First-principles data

triclinic C6H12MnO14P2 (space group P-1) | r2SCAN+U+rVV10 and HSE06 | electronic permittivity: 2.53 | ionic permittivity: 2.38 | refractive index: 1.59 | birefringence: 0.185 | reflectance below the gap: 0.052 | electronic polarisability: 26.1 Å³ per formula unit
rhombohedral SiAsSe3 (space group R-3) | HSE | electronic permittivity: 7.87 | refractive index: 2.80 | birefringence: 0.681 | reflectance below the gap: 0.225 | electronic polarisability: 21.4 Å³ per formula unit
rock-salt NaCl (space group Fm-3m) | GGA-PBEsol | electronic permittivity: 2.57 [measured: electronic permittivity 2.34]
hexagonal Ba5Re3O15Br (space group P6_3cm) | r²SCAN | electronic permittivity: 3.64 | ionic permittivity: 7.48 | refractive index: 1.91 | birefringence: 0.060 | reflectance below the gap: 0.098 | electronic polarisability: 46.0 Å³ per formula unit
orthorhombic tin(II) carbonate (SnCO3) (space group Pnma) | r2SCAN and r2SCAN+rVV10 (remark: has imaginary modes) | electronic permittivity: 3.74 | refractive index: 1.93 | birefringence: 0.328 | reflectance below the gap: 0.101 | electronic polarisability: 7.79 Å³ per formula unit | highest polar longitudinal frequency: 1608 cm-1
orthorhombic calcium thulium sulfide CaTm2S4 (space group Pnma) | HSE | electronic permittivity: 5.33 | refractive index: 2.31 | birefringence: 0.097 | reflectance below the gap: 0.156 | electronic polarisability: 22.6 Å³ per formula unit
monoclinic SrFeOS (space group P2_1/m) | r2SCAN and HSE06 | electronic permittivity: 4.69 | ionic permittivity: 12.7 | refractive index: 2.16 | birefringence: 0.027 | reflectance below the gap: 0.135 | electronic polarisability: 9.43 Å³ per formula unit
orthorhombic Cs5Nb2S4Cl9 (space group Immm) | r2SCAN and r2SCAN+rVV10 | electronic permittivity: 3.22 | ionic permittivity: 2.57 | refractive index: 1.79 | birefringence: 0.089 | reflectance below the gap: 0.081 | electronic polarisability: 61.1 Å³ per formula unit
tetragonal Cu2CdSiS4 (space group I-42m) | HSE | electronic permittivity: 6.06 | refractive index: 2.46 | birefringence: 0.015 | reflectance below the gap: 0.178 | electronic polarisability: 22.9 Å³ per formula unit
FeSn(BO3)2 (space group P-1) | HSE | electronic permittivity: 3.37 | refractive index: 1.84 | birefringence: 0.113 | reflectance below the gap: 0.087 | electronic polarisability: 10.4 Å³ per formula unit
cubic gadolinium copper iron oxide GdCu3Fe4O12 (space group Im-3) | HSE | electronic permittivity: 7.74 | refractive index: 2.78 | birefringence: 0.000 | reflectance below the gap: 0.222 | electronic polarisability: 33.2 Å³ per formula unit
Tl2PbMo2O8 (space group R-3m) | r²SCAN (remark: has imaginary modes) | electronic permittivity: 4.33 | refractive index: 2.08 | birefringence: 0.062 | reflectance below the gap: 0.123 | electronic polarisability: 28.7 Å³ per formula unit | highest polar longitudinal frequency: 943 cm-1
Ba2ScO3F (space group I4mm) | r²SCAN | electronic permittivity: 3.67 | ionic permittivity: 14.3 | refractive index: 1.92 | birefringence: 0.041 | reflectance below the gap: 0.099 | electronic polarisability: 13.1 Å³ per formula unit
orthorhombic lanthanum bismuth fluoride LaBiF6 (space group Amm2) | HSE | electronic permittivity: 2.91 | refractive index: 1.71 | birefringence: 0.070 | reflectance below the gap: 0.068 | electronic polarisability: 10.3 Å³ per formula unit
cubic rubidium sodium erbium fluoride Rb2NaErF6 (space group Fm-3m) | r²SCAN (remark: has imaginary modes) | electronic permittivity: 2.06 | ionic permittivity: 7.63 | refractive index: 1.44 | birefringence: 0.000 | reflectance below the gap: 0.032 | electronic polarisability: 10.5 Å³ per formula unit
MnZr(BO3)2 (space group R-3) | r2SCAN+U and HSE06 | electronic permittivity: 3.48 | ionic permittivity: 9.69 | refractive index: 1.87 | birefringence: 0.103 | reflectance below the gap: 0.091 | electronic polarisability: 11.3 Å³ per formula unit
monoclinic potassium magnesium telluride K2Mg3Te4 (space group Pm) | r²SCAN | electronic permittivity: 4.59
tetragonal magnesium chromium sulfide MgCr5S8 (space group I-4m2) | r2SCAN+U and HSE06 | electronic permittivity: 7.64 | ionic permittivity: 3.06 | refractive index: 2.76 | birefringence: 0.026 | reflectance below the gap: 0.220 | electronic polarisability: 42.9 Å³ per formula unit
KFe2S3 (space group Cmcm) | r2SCAN and HSE06 | electronic permittivity: 5.38 | ionic permittivity: 4.52 | refractive index: 2.32 | birefringence: 0.633 | reflectance below the gap: 0.158 | electronic polarisability: 19.6 Å³ per formula unit
orthorhombic aluminum tin oxide Al2SnO5 (space group Cmcm) | HSE | electronic permittivity: 3.16 | refractive index: 1.78 | birefringence: 0.088 | reflectance below the gap: 0.078 | electronic polarisability: 8.75 Å³ per formula unit
CaTiGe2O7 (space group C2) | HSE | electronic permittivity: 3.64 | refractive index: 1.91 | birefringence: 0.041 | reflectance below the gap: 0.097 | electronic polarisability: 15.2 Å³ per formula unit
Ca6Sn2NF (space group Fm-3m) | HSE | electronic permittivity: 12.5 | refractive index: 3.53 | birefringence: 0.000 | reflectance below the gap: 0.312 | electronic polarisability: 44.3 Å³ per formula unit
GdScO3 (space group R-3) | HSE | electronic permittivity: 3.99 | refractive index: 2.00 | birefringence: 0.055 | reflectance below the gap: 0.111 | electronic polarisability: 7.96 Å³ per formula unit [measured: GdScO3 (Pnma): refractive index 2.17 (film, ellipsometry at 400 nm)]
orthorhombic barium strontium zinc arsenide BaSrZnAs2 (space group Cmc2_1) | r2SCAN and r2SCAN+rVV10 | electronic permittivity: 9.48 | ionic permittivity: 7.78 | refractive index: 3.08 | birefringence: 0.036 | reflectance below the gap: 0.260 | electronic polarisability: 25.0 Å³ per formula unit
cubic cadmium zinc telluride Cd7ZnTe8 (space group F-43m) | r2SCAN and r2SCAN+rVV10 | electronic permittivity: 7.56 | ionic permittivity: 2.95 | refractive index: 2.75 | birefringence: 0.000 | reflectance below the gap: 0.218 | electronic polarisability: 88.4 Å³ per formula unit
antifluorite lithium selenide | r²SCAN | electronic permittivity: 4.01 | ionic permittivity: 3.57 | refractive index: 2.00 | birefringence: 0.000 | reflectance below the gap: 0.111 | electronic polarisability: 6.40 Å³ per formula unit
hexagonal lanthanum manganese gallium sulfide La3MnGaS7 (space group P6_3) | HSE | electronic permittivity: 6.26 | refractive index: 2.50 | birefringence: 0.019 | reflectance below the gap: 0.184 | electronic polarisability: 42.1 Å³ per formula unit
CaPtF6 (space group R-3) | HSE | electronic permittivity: 2.32 | refractive index: 1.52 | birefringence: 0.022 | reflectance below the gap: 0.043 | electronic polarisability: 8.57 Å³ per formula unit
ZnGeO3 (space group C2/c) | r²SCAN | electronic permittivity: 3.73 | ionic permittivity: 6.89 | refractive index: 1.93 | birefringence: 0.045 | reflectance below the gap: 0.101 | electronic polarisability: 6.35 Å³ per formula unit
β-K2SO4-type potassium selenate | HSE | electronic permittivity: 2.35 | refractive index: 1.53 | birefringence: 0.015 | reflectance below the gap: 0.044 | electronic polarisability: 8.78 Å³ per formula unit [measured: refractive index 1.5475 (orthorhombic, single crystal, at 486 nm, middle principal value)]
hexagonal Ga4Se3S (space group P6_3mc) | HSE | electronic permittivity: 6.38 | refractive index: 2.53 | birefringence: 0.338 | reflectance below the gap: 0.187 | electronic polarisability: 29.2 Å³ per formula unit [measured: Ga4Se3S (alloy, P-6m2): refractive index 2.78 (in the basal plane, 300 K, near-normal reflectance)]
trigonal cesium platinum carbide Cs2PtC2 (space group P-3m1) | r²SCAN | electronic permittivity: 6.27 | ionic permittivity: 7.23 | refractive index: 2.50 | birefringence: 1.482 | reflectance below the gap: 0.184 | electronic polarisability: 22.3 Å³ per formula unit